Task: estimate the r²SCAN result for Pd$_{14}$CuIn [No. 38].
Answer: mean atomic volume 15.0 Å³/atom

Q: What does r²SCAN give for IrAg$_{2}$Zn$_{8}$ [No. 71]?
A: The silver electric field gradient (V$_{zz}$) is 3.91 ×10²¹ V/m² and the (V$_{xx}$ − V$_{yy}$)/V$_{zz}$ at the Ag site is 0.90.

Task: estimate the BEEF-vdW result for Au$_{2}$CuIn$_{4}$ [No. 166].
Answer: mean atomic volume 23.9 Å³/atom

Q: What does r²SCAN give for Nb$_{5}$VSb$_{2}$ [No. 115]?
A: The mean atoms-in-molecules (AIM) basin volume for Nb is 16.7 Å^3, the mean atoms-in-molecules (AIM) basin volume for V is 13.1 Å^3 and the mean atoms-in-molecules (AIM) basin volume for Sb is 23.2 Å^3.

Q: What does r²SCAN give for Rb$_{3}$Na$_{4}$Au$_{4}$ [No. 71]?
A: The shortest Au–Au bond length is 2.91 Å, the shortest Na–Au distance is 3.08 Å and the shortest Rb–Au distance is 3.49 Å.

Task: estimate the GGA-PBEsol result for LaAlO [No. 129].
Answer: a-axis length 3.953 Å, c lattice constant 8.391 Å, density 4.606 g/cc and average nearest-neighbor distance 2.536 Å

Q: What does r²SCAN give for ZrV$_{2}$Se$_{4}$ [No. 8]?
A: The formation energy relative to the convex hull is 0.0 meV/atom, the crystal binding energy relative to isolated atoms is 4.87 eV atom⁻¹ and the density is 5.71 g/cc.

Task: estimate the HSE result for Cs$_{2}$KAgF$_{6}$ [No. 225].
Answer: theoretical band gap 3.09 eV

Q: What does HSE give for an iridium atom occupying a hafnium site ($\mathrm{Ir_{Hf}}$) in amorphous Hf$_{0.3333}$O$_{0.6667}$ (average over sites) (remark: this method missed its lab check; a learned potential made the glass)?
A: The ε$_{vert}$(-1→0) − E$_{VBM}$ is 1.44 eV, the E$_{CBM}$ − ε$_{vert}$(-1→0) is 4.17 eV, the ε$_{vert}$(-1→-2) − E$_{VBM}$ is 5.15 eV, the E$_{CBM}$ − ε$_{vert}$(-1→-2) is 0.43 eV, the ε$_{vert}$(-2→-1) − E$_{VBM}$ is 2.11 eV and the E$_{CBM}$ − ε$_{vert}$(-2→-1) is 3.50 eV.

Task: estimate the r²SCAN result for Sc$_{9}$Mg$_{3}$O$_{2}$(10-10) [No. 164] (top layer ScMg, then 2 Sc).
Answer: work function 3.52 eV

Task: estimate the r²SCAN+rVV10 with HSE06 band edges result for RuIn$_{3}$ (101) contacted by PdTe (10-10) (remark: this method failed a lab check: a barrier's change between two metals on one substrate).
Answer: n-type Schottky barrier 0.24 eV and p-type Schottky barrier 0.32 eV

Task: estimate the GW (G0W0 from r²SCAN) result for Mg$_{2}$CdZnO$_{4}$ [No. 115] (under 6 GPa).
Answer: theoretical lowest direct bandgap 3.396 eV

Task: estimate the r²SCAN result for NaGaSi2O6 [C2/c].
Answer: 4s orbital population per Ga atom (occupied states) 0.5, band center ε_4s − E$_{VBM}$ of occupied Ga states -6.15 eV, 4p orbital population per Ga atom (occupied states) 0.8, band center ε_4p − E$_{VBM}$ of occupied Ga states -3.95 eV, 3p orbital population per Si atom (occupied states) 0.9 and band center ε_3p − E$_{VBM}$ of occupied Si states -4.37 eV

Task: estimate the HSE result for CuZnHgBTe4 [I-4].
Answer: enthalpy of formation -0.19 eV atom⁻¹

Q: What does r²SCAN give for Gd$_{3}$WO$_{6}$(BO$_{3}$) [No. 173]?
A: The root-mean-square displacement of oxygen along the c axis at 298 K is 0.084 Å and the root-mean-square displacement of oxygen perpendicular to the c axis at 298 K is 0.085 Å.

Q: What does r²SCAN give for Ta$_{4}$Fe$_{7}$Ge$_{6}$ [No. 229]?
A: The total magnetic moment per atom is 0.00 Bohr magnetons per atom.

Task: estimate the r²SCAN result for TiTaRh2 [P4/mmm].
Answer: L* 79, CIELAB a* (+ red, − green) -2, CIE b* 1 and chroma C* 2

Task: estimate the r²SCAN result for Mg3SeS2 [Immm].
Answer: √⟨u²⟩ per Cartesian component for Mg at 0 K 0.060 Å, √⟨u²⟩ per Cartesian component for Se at 0 K 0.041 Å and √⟨u²⟩ per Cartesian component for S at 0 K 0.051 Å

Task: estimate the PBE0 result for β-Ga2O3 [C2/m].
Answer: theoretical band gap 4.90 eV
In the lab, it shows a band gap of 4.9 eV (bulk).

Q: What does HSE give for MgZnSi$_{2}$P$_{4}$(001) [No. 82] (top layer a half layer of P, then MgSi, from the bulk band edges)?
A: The VBM depth below vacuum is 6.18 eV.

Task: estimate the r²SCAN result for CdTeO$_{2}$F$_{2}$ [No. 63].
Answer: enthalpy of formation -1.72 eV atom⁻¹

Task: estimate the G0W0 from r²SCAN result for NaAsS$_{2}$ [No. 14] (r2SCAN-optimized structure).
Answer: theoretical band gap 2.52 eV
Experimentally, it has a band gap of 2.23 eV.

Q: What does rev-vdW-DF2 give for AgIn$_{5}$Se$_{8}$ [No. 111]?
A: The mean atomic volume is 28.6 Å³/atom.
When AgIn5Se8 (P-42m) is measured, the volume is 27.86 Å³/atom (diffraction).

Q: What does r²SCAN give for SmPO4 [P21/c]?
A: The B/G ratio is 2.02, the speed of longitudinal sound waves is 6.19 km s⁻¹, the transverse speed of sound is 3.38 km s⁻¹, the average acoustic velocity is 3.77 km s⁻¹, the Debye temperature is 492 K and the glass limit of κ$_{lat}$ is 1.4 W/mK.

Q: What does r²SCAN+SOC give for Y$_{3}$CTe(100) [No. 63] (7.6 Å thick layer) (remark: doubtful: it includes the strain energy of another functional's geometry)?
A: The surface energy per unit area is 1.18 J/m².

Q: What does HSE give for Ba$_{2}$Nb$_{2}$O$_{7}$ [No. 12] (under 12 GPa)?
A: The lowest ω$_{opt}$(Γ) (< 0 if imaginary) is -56.73 cm⁻¹.

Q: What does r²SCAN give for VFeCoSn [F-43m] (remark: doubtful)?
A: The electronic density of states near the Fermi level (within about 0.2 eV) is 0.572 states/eV per atom, the ⟨v$_{F}$⟩ is 2.235 10⁵ m/s, the electron spin polarization in an energy window around E$_{F}$ is -10.58 % and the largest atomic spin magnetic moment is 1.843 μB.

Q: What does r²SCAN+rVV10 give for K$_{2}$SrCd$_{2}$Se$_{4}$ [No. 12]?
A: The shortest Cd–Se distance is 2.57 Å, the shortest Sr–Se distance is 3.06 Å and the shortest K–Se distance is 3.43 Å.

Task: estimate the r²SCAN result for Y2HfS5 [Pnma].
Answer: mean atomic volume 20.3 Å³/atom
Measurements on Y2HfS5 (Pnma) find a volume of 19.96 Å³/atom (diffraction).

Q: What does WC give for BaCd$_{2}$Pb$_{3}$S$_{6}$ [No. 12]?
A: The CBM effective mass is 0.22 m_e.

Q: What does r²SCAN+rVV10 give for Na$_{13}$Cd$_{3}$(100) [No. 38]?
A: The surface energy per unit area is 0.30 J/m².

Task: estimate the r²SCAN+rVV10 with HSE06 band edges result for P4/mmm BaNb7O9(001) on I-42d AgGaS2(101) (remark: this method failed a lab check: a barrier's change between two metals on one substrate).
Answer: n-type Schottky barrier 1.10 eV and p-type Schottky barrier 1.18 eV